Calculated properties

* zinc-blende AlAs [F-43m], +3% uniaxial strain along [110]: SevenNet-l3i5 (machine-learned potential) cell volume per atom 24 Å³ per atom; vs experiment: unstrained AlAs (F-43m): volume = 22.67 Å³/atom (diffraction)
* BaCaO₅Tm₂ [#63]: PBE cell volume per atom 15 Å³ per atom